r²SCAN+U+rVV10 predicts that hexagonal TiF4 (titanium tetrafluoride) in P63/m has a volume per atom of 14.5 Å^3/atom. r²SCAN+rVV10 predicts that monoclinic ordered Na1.5Li0.5HfTe3 in C2/m has a volume per atom of 28.3 Å^3/atom. r²SCAN+rVV10 gives Ga3B4N4P3 in R3m (at 4.5 GPa) a volume per atom of 10.8 Å^3/atom. r²SCAN gives tetragonal Ga2La in I41/amd (nonmagnetic calculation) a volume per atom of 23.8 Å^3/atom. Experimentally, Ga2La (P6/mmm) has a volume of 23.79 Å³/atom (diffraction).